DFT results

Compound & Space group & System & experimental value & Theory & Remark & Result \\
\hline
AuRhS2 & P2/c & - & - & r2SCAN & - & mean electron effective mass 0.34 m_e \\
Ca8 Mn5 O24 Ti3 & P4/mmm & - & - & r2SCAN+U & - & effective density of valence states at 300 K 6.9e+19 per cm³; distance to the next valence band of its spin 0.00 eV; distance to the valence top of the other spin 0.07 eV \\
ordered Cd0.75Hg0.25Se & R3m & on the lattice of Cd3HgS4 & - & r2SCAN0 & - & computed smallest direct gap 2.034 eV \\
Sb1 Se2 Y3 & Immm & - & - & HSE06 & - & computed band gap with spin-orbit coupling 0.00 eV \\
Nb1 Ti1 V1 W1 & F-43m & - & - & r2SCAN+D3(BJ) & - & density of states within about 0.2 eV of the Fermi level 1.577 states/eV per atom; mean Fermi velocity 3.936 10⁵ m/s; Drude plasma energy (mean over directions) 7.034 eV; resistivity times mean free path, ρλ (mean over directions) 4.492 10⁻¹⁶ Ω m² \\
Ag1 Ga1 Hg2 S4 & I-42m & Li_Hg & - & r2SCAN with HSE06 band edges & - & unpaired electrons (charge +1) 0.00; unpaired electrons (charge 0) 1; unpaired electrons (charge -1) 0.00 \\
C7H9AuCl2N & C2/m & - & - & r2SCAN+rVV10 & - & computed least direct gap with spin-orbit coupling 1.42 eV \\
Ca2 Hg1 Se3 & Cc & bands: r2scan, direction: fastest, kelvin: 300, field: 100, length: 50 & - & Monte Carlo on r2SCAN's valleys & - & maximum drift velocity of electrons 0.93 10⁷ cm/s; field at which electrons reach 90% of their maximum velocity 94 kV/cm; drift velocity of electrons at 100 kV/cm 0.87 10⁷ cm/s; mean energy of electrons at 100 kV/cm 0.126 eV; mean velocity of electrons over their first 50 nm at 100 kV/cm 0.861 10⁷ cm/s; electron mobility along the field by Monte Carlo 110 cm²/(V s) \\
Ce1 I6 Li2 Na1 & R3 & - & - & r2SCAN+U & - & sizes of spin moments (with spin-orbit coupling, Ce) 1.02 μB; net spin moment (with spin-orbit coupling) 0.99 μB per formula unit \\
NbHTeS & R3m & - & - & r2SCAN+rVV10 & - & hole mass (in the ab plane) 0.61 m_e; hole mass (along c) 0.89 m_e \\
C6H14Cl4CoAs2 & P21/c & - & - & rVV10 & - & volume 11.8 Å³/atom \\
C19H17NO3 & P-1 & - & - & r2SCAN with spin–orbit coupling & - & valence spin splitting 0.00 meV; valence spin splitting coefficient α 0.00 eV Å; conduction spin splitting 0.00 meV; conduction spin splitting coefficient α 0.00 eV Å \\
Al5 Ge1 & Cmmm & - & - & r2SCAN & - & plasma energy 10.9 eV; root mean square Fermi speed 1.41 ×10⁶ m/s; coupling weighted logarithmic mean phonon energy 16 meV; coupling weighted root mean square phonon energy 22 meV; lambda times mean square phonon energy 340 meV²; phonon energy below which half of lambda lies 16 meV \\
Co2 Ni1 Sn4 & R-3m & - & - & PBEsol & without LO-TO splitting & highest zone-center phonon frequency 230 cm-1 \\
PdSeF6 & R-3 & - & - & r2SCAN & - & field gradient Vzz (Se) -0.48 ×10²¹ V/m²; field gradient's asymmetry (Se) 0.56; field gradient Vzz (F) 17.0 ×10²¹ V/m²; field gradient's asymmetry (F) 0.24 \\
N2 Nb1 Zr1 & P4/mmm & - & - & PBEsol & - & lowest optical phonon at the zone centre (negative if imaginary) 160.5 cm⁻¹ \\
Ge1 O6 S2 & P21/c & Va_O, site 4e at 0.28 0.17 0.97 & - & HSE06 & - & transition level above valence band (+2/+1) 1.12 eV; transition level below conduction band (+2/+1) 3.95 eV; transition level above valence band (+1/0) 2.28 eV; transition level below conduction band (+1/0) 2.79 eV; transition level above valence band (0/-1) 4.04 eV; transition level below conduction band (0/-1) 1.03 eV \\
C1 N5 Ta6 & P-6m2 & - & - & PBEsol & - & volume 10.7 Å³/atom \\
zinc-blende CdSe & - & +2.25% uniaxial strain along [111] & unstrained CdSe (sphalerite, F-43m): band gap = 1.7 eV (300 K, direct) & r2SCAN & - & computed band gap 0.95 eV \\
RhPdCuAl & F-43m & neutral Rh vacancy, 32-atom cell, from the pure elements & - & optB86b-vdW & doubtful: it includes the strain energy of another functional's geometry & formation energy 1.44 eV \\
CdGeO3 perovskite & Pnma & - & - & r2SCAN & - & formation energy -1.56 eV/atom \\
La4 Sc1 Zn1 & P4/mmm & - & - & r2SCAN & - & width of hyperbolic range 0.00 eV; mean interband ε2 from 800 to 2500 nm 43 \\
O3 S1 Si2 & P21 & - & - & r2SCAN+rVV10 & - & formation energy -2.40 eV/atom \\
As1 Mg2 P3 Sn2 & C2 & n-type conduction & - & HSE06 with spin–orbit coupling & - & Seebeck coefficient at 600 K (doping 1e+18 per cm³) -362 μV/K; Seebeck coefficient at 600 K (doping 1e+19 per cm³) -190 μV/K; Seebeck coefficient at 600 K (doping 1e+20 per cm³) -148 μV/K; Seebeck coefficient at 600 K (doping 1e+21 per cm³) -106 μV/K \\
Cu1 O10 P2 Ti2 & P21/c & at 300 K & - & r2SCAN & - & lattice thermal conductivity 3.7 W/(m K); isotopically pure lattice thermal conductivity 3.7 W/(m K); lattice thermal conductivity in 100 nm grains 3.0 W/(m K); lattice thermal diffusivity 1.6 mm²/s; isochoric heat capacity 2.35 MJ/(m³ K); heat capacity weighted anharmonic linewidth percent of frequency 2.2 \\
Ca2MgO3 & P-3m1 & - & - & r2SCAN & - & mean longitudinal polar phonon 74 meV \\
Ni & P4132 & - & Ni (Fm-3m): ordered moment = 0.62 μB (for Ni, neutron scattering), saturation magnetisation = 0.609 T (300 K) & r2SCAN & - & largest atomic moment 0.79 μB; magnetisation 0.77 T; size of the spin polarisation at Fermi level 81 %; lead of parallel spins over the best other order 66 meV per magnetic atom \\
Cu2Cr3TiS8 & R-3m & - & - & r2SCAN & - & states at the Fermi level 0.36 per eV per atom \\
CuAu-ordered CuInS2 & P-4m2 & n-type conduction & - & HSE06 with spin–orbit coupling & - & Seebeck coefficient at 300 K (doping 1e+18 per cm³) -252 μV/K; Seebeck coefficient at 300 K (doping 1e+19 per cm³) -94 μV/K; Seebeck coefficient at 300 K (doping 1e+20 per cm³) -27 μV/K \\
V6Fe7 & R-3m & - & - & r2SCAN & - & volume 12.3 Å³/atom \\
olivine-type LiMnAsO4 & - & - & - & r2SCAN+U & - & gap slope with pressure -26.7 meV/GPa; computed gap slope with log volume 2.21 eV; computed least direct gap slope with log volume 2.41 eV; log moment slope with log volume 0.05; hydrostatic bulk modulus 83.0 GPa \\
non-crystalline Si–Zn–Al–La–O (24.6 at.% Si, 5.4 at.% Zn, 4.3 at.% Al, 1.8 at.% La and 63.8 at.% O) & - & - & - & r2SCAN & a learned potential made the glass & static dielectric constant 5.894 \\